Computed values

DFT-r2SCAN gives KCmPd<sub>6</sub> in Fm-3m, #225 a mean atomic volume of 17.8 Å³ per atom.
r2SCAN+rVV10 gives H4 O4 Pb1 Zn1 in C2, #5 a mean atomic volume of 10.2 Å³ per atom.
DFT-r2SCAN predicts that MnP-type RhGe (spin polarisation off) has a mean atomic volume of 15.1 Å³ per atom. When RhGe (Pnma) is measured, the volume is 15.01 Å³/atom (diffraction).
PET-OMAD-S (machine-learned potential) predicts that α-Li<sub>3</sub>Sb has a mean atomic volume of 19.2 Å³ per atom. Experimentally, it has a volume of 19.88 Å³/atom (diffraction).
DFT-r2SCAN predicts that fcc Ca in Fm-3m, #225 (ε<sub>biax</sub> = +2% in the (111) plane) has a mean atomic volume of 44.5 Å³ per atom. Measurements on unstrained Ca (Fm-3m) find a volume of 43.34 Å³/atom (diffraction).
MS2 predicts that Cs<sub>2</sub>AgBiBr<sub>6</sub> double perovskite has a mean atomic volume of 36.2 Å³ per atom.
DFT-r2SCAN gives Li2CoOSe in Pmma a mean atomic volume of 12.2 Å³ per atom.
DFT-HSE06 gives Cd1 Na2 Se2 in Cc, #9 a mean atomic volume of 26.4 Å³ per atom.
r2SCAN+rVV10 gives As1 Ca2 I1 in R-3m, #166 a mean atomic volume of 30.4 Å³ per atom. In experiments on it, the volume is 31.10 Å³/atom (diffraction).
r2SCAN+rVV10 gives Zr3Tl2N2 in P63mc a mean atomic volume of 17.0 Å³ per atom.
DFT-PBE gives HfZrN2 in P4/mmm a mean atomic volume of 11.9 Å³ per atom.
DFT-r2SCAN predicts that Ga1 H4 Li1 in Imma, #74 has a mean atomic volume of 10.3 Å³ per atom.